Computed values

formula, symmetry, system, method, remark, ω_max(Γ) [cm⁻¹], experiment
monoclinic HfO2, P21/c, +1.12% shear strain between [001] and [010], DFT-PBEsol, without LO-TO splitting, 756, unstrained HfO2 (P21/c): highest zone-centre phonon = 773 cm⁻¹ (Raman scattering)
ZrPbO₄, "I4̄m2, tetragonal", -, DFT-PBEsol, without LO-TO splitting, 644, -
FeNbF₆, "Fm3̄m, cubic", -, DFT-PBEsol, without LO-TO splitting, 556, -
Cu₂In₃Bi₂, "C2/m, monoclinic", -, PET-MAD-S 1.6 (machine-learned potential), without LO-TO splitting, 159, -
Sc₃SbTe₂, "Immm, orthorhombic", -, r²SCAN+rVV10, without LO-TO splitting, 225, -
YCuSeS, "P3m1, trigonal", -, DFT-r2SCAN, without LO-TO splitting, 321, -
GaAl5NAs5, P3m1, -, GFN1-xTB (tight binding), without LO-TO splitting, 564, -
Cu2HgGeS2Te2, C2, +2% biaxial strain in the (010) plane, vdW-DF2, without LO-TO splitting, 252, -
layered alpha-lithium metaaluminate, -, -, DFT-r2SCAN, without LO-TO splitting, 734, -
Sc₄Bi₂PSe, "P4/mmm, tetragonal", -, DFT-HSE06, without LO-TO splitting, 266, -
Al₇P₂As₂Sb₃, "I4̄m2, tetragonal", -, DFT-PBEsol, without LO-TO splitting, 410, -
Y2ScAg, P4mm, -, PET-OMat-S (machine-learned potential), without LO-TO splitting, 157, -
NaSr₂AcTe₂Se₂, "P2/m, monoclinic", "+3% [010] uniaxial strain, lateral dimensions fixed", DFT-PBEsol, without LO-TO splitting, 165, -
InTiF₅, "Immm, orthorhombic", -, r²SCAN+U, has imaginary modes; without LO-TO splitting, 597, -
Sc₂GeSe, "R3̄m, rhombohedral", applied [0001]–[11̄00] shear of +2.25%, DFT-r2SCAN, without LO-TO splitting, 263, -
CsSmCdTe3, Cmcm, -, r²SCAN+rVV10, without LO-TO splitting, 165, -